Reported measurements

[measured] NiO (face-centred cubic, Fm-3m, 8 atoms per cell): unit cell volume = 72.43 Å³, or 9.05 Å³ per atom
[measured] UB4 (D1e, P4/mbm, 20 atoms per cell): unit cell volume = 199.5 Å³, or 9.98 Å³ per atom
[measured] Sb2Ti (CuAl2 type, I4/mcm, 12 atoms per cell): unit cell volume = 257.7 Å³, or 21.48 Å³ per atom
[measured] V3Ge (A15, Pm-3n, Z = 2): unit cell volume = 108.5 Å³, or 13.57 Å³ per atom
[measured] ZnIn2S4 (Fd-3m, 56 atoms per cell, diffraction): unit cell volume = 1188 Å³, or 21.21 Å³ per atom
[measured] Tc (hcp, P63/mmc, 2 atoms per cell, 99Tc isotope): unit cell volume = 28.43 Å³, or 14.21 Å³ per atom
[measured] Sm5Sb3H (P63/mcm, 18 atoms per cell, diffraction): unit cell volume = 455.5 Å³, or 25.30 Å³ per atom
[measured] BaZnF4 (Cmc21, Z = 4, 200 K, diffraction): unit cell volume = 356.8 Å³, or 14.87 Å³ per atom
[measured] BaCr2O7 (C2/c, Z = 16, diffraction): unit cell volume = 2564 Å³, or 16.02 Å³ per atom
[measured] H16PtC6N4Cl4 (P21/c, 62 atoms per cell, 150 K, diffraction): unit cell volume = 687.5 Å³, or 11.09 Å³ per atom
[measured] La3Pd4Si4 (Immm, 22 atoms per cell, polycrystal, 295 K, powder X-ray diffraction): unit cell volume = 445.9 Å³, or 20.27 Å³ per atom
[measured] YLiGa4 (P-6m2, Z = 1, diffraction): unit cell volume = 110.9 Å³, or 18.48 Å³ per atom
[measured] EuSi2Au2 (I4/mmm, 10 atoms per cell, diffraction): unit cell volume = 191.5 Å³, or 19.15 Å³ per atom
[measured] Sr5Al2F16 (Ccce, 92 atoms per cell, diffraction): unit cell volume = 1314 Å³, or 14.28 Å³ per atom
[measured] ScCu (alloy, Pm-3m, 2 atoms per cell, X-ray powder diffraction): unit cell volume = 34.28 Å³, or 17.14 Å³ per atom
[measured] CaC4O7N2H14 (P-1, Z = 2, 293 K, diffraction): unit cell volume = 520.8 Å³, or 9.30 Å³ per atom
[measured] Cs2H4RuNCl5O3 (P21/c, 64 atoms per cell, diffraction): unit cell volume = 1289 Å³, or 20.13 Å³ per atom
[measured] NpCo2 (Laves phase, Fd-3m, 24 atoms per cell, polycrystal): unit cell volume = 349.4 Å³, or 14.56 Å³ per atom
[measured] HfNi2 (Fd-3m, 24 atoms per cell, diffraction): unit cell volume = 329.4 Å³, or 13.72 Å³ per atom
[measured] Lu6WO12 (R-3, hexagonal axes, 57 atoms per cell, powder): unit cell volume = 732.6 Å³, or 12.85 Å³ per atom
[measured] C8H5NO6 (C2/c, 80 atoms per cell, 150 K, diffraction): unit cell volume = 866.2 Å³, or 10.83 Å³ per atom
[measured] C12H16N2NiO8 (P-1, 39 atoms per cell, 123 K, diffraction): unit cell volume = 341.8 Å³, or 8.76 Å³ per atom
[measured] CoNa6Se4 (Na6ZnO4 type, P63mc, Z = 2): unit cell volume = 537.5 Å³, or 24.43 Å³ per atom
[measured] C9H10O3 (P21, 44 atoms per cell, 122 K, diffraction): unit cell volume = 417.1 Å³, or 9.48 Å³ per atom
[measured] NiBr2 (trigonal, R-3m, hexagonal axes, Z = 3): unit cell volume = 219.8 Å³, or 24.42 Å³ per atom
[measured] Sb2P3H3O9 (P-1, 34 atoms per cell, diffraction): unit cell volume = 471.1 Å³, or 13.85 Å³ per atom
[measured] CsNdNb2O7 (Pmc21, Z = 2, diffraction): unit cell volume = 333 Å³, or 15.13 Å³ per atom
[measured] Ga3Sc (AuCu3 type, Pm-3m, 4 atoms per cell): unit cell volume = 68.67 Å³, or 17.17 Å³ per atom
[measured] C6H5ON2Br (P21/c, Z = 4, 293 K, diffraction): unit cell volume = 711.6 Å³, or 11.86 Å³ per atom
[measured] YbPd3 (Pm-3m, 4 atoms per cell, diffraction): unit cell volume = 66.63 Å³, or 16.66 Å³ per atom
[measured] Be2SiO4 (phenakite, R-3, hexagonal axes, 126 atoms per cell): unit cell volume = 1103 Å³, or 8.75 Å³ per atom
[measured] Pu2O2S (Ce2O2S type, P-3m1, Z = 1): unit cell volume = 90.55 Å³, or 18.11 Å³ per atom